TlAuI3 (C2/m)
functional: HSE06
calculated smallest direct gap: 1.00 eV
calculated E_gap with SO coupling: 0.89 eV
calculated lowest direct energy gap with spin–orbit effects: 0.98 eV

Ba2MnTe3 (Pnma, no. 62)
functional: HSE06
calculated smallest direct gap: 2.06 eV

Sb4Se14W7 (P-3, no. 147)
functional: HSE06
calculated smallest direct gap: 0.94 eV
calculated E_gap with SO coupling: 0.80 eV

Bi2O5Th (C2/m, no. 12)
functional: r²SCAN+U
calculated smallest direct gap: 3.00 eV

Sr2MnSbO6 (I4/m)
functional: r²SCAN+U
calculated smallest direct gap: 1.52 eV
calculated E_gap with SO coupling: 0.81 eV

CaU2Si2O10(OH)2·5H2O (P21, no. 4)
functional: HSE06
calculated smallest direct gap: 4.00 eV
calculated E_gap with SO coupling: 3.74 eV
calculated lowest direct energy gap with spin–orbit effects: 3.75 eV

MgO6Y2Zr (R3, no. 146)
functional: HSE06
calculated smallest direct gap: 6.28 eV
calculated E_gap with SO coupling: 6.15 eV

EuGa2Se4 (Fddd, no. 70)
functional: r²SCANh
calculated smallest direct gap: 1.49 eV

Cu2O4S (Fddd, no. 70)
functional: GW (G₀W₀@r²SCAN)
calculated smallest direct gap: 3.14 eV
Z(VBM): 0.69
quasi-particle pole strength at the conduction band bottom: 0.76
calculated E_gap with SO coupling: 3.09 eV
calculated lowest direct energy gap with spin–orbit effects: 3.13 eV

Zn3In2S6 (R3)
functional: HSE06
calculated smallest direct gap: 2.60 eV
observed: Zn3In2S6 (P3m1): band gap = 2.8 eV (optical absorption)

Sr2NpO5 (C2/c)
functional: r2SCAN
calculated smallest direct gap: 1.95 eV
calculated E_gap with SO coupling: 1.59 eV

CuSiB6 (Cmce)
functional: HSE06
calculated smallest direct gap: 1.97 eV